Simulation summary

AlBaBO₄ (P3c1) was studied in r2SCAN, where its formation energy equals -3.08 eV/atom.

Experiment gives GeS (Pnma) a volume of 20.48 Å³/atom (diffraction). Within r2SCAN+D4, germanium monosulfide (GeS) (Cmcm) is found to have a mean atomic volume of 24.2 Å³/atom.

Within PBE, indium vanadate (InVO₄) (I4₁/a) is found to have a calculated band-gap energy of 1.65 eV.

Within BSE on r2SCAN, PNF₂ (Cmc2₁) is found to have a X-ray linear dichroism (XLD) at the fluorine K edge of 2.626 Mb and a BSE core-exciton binding energy of the first F K-edge peak of 3.8 eV.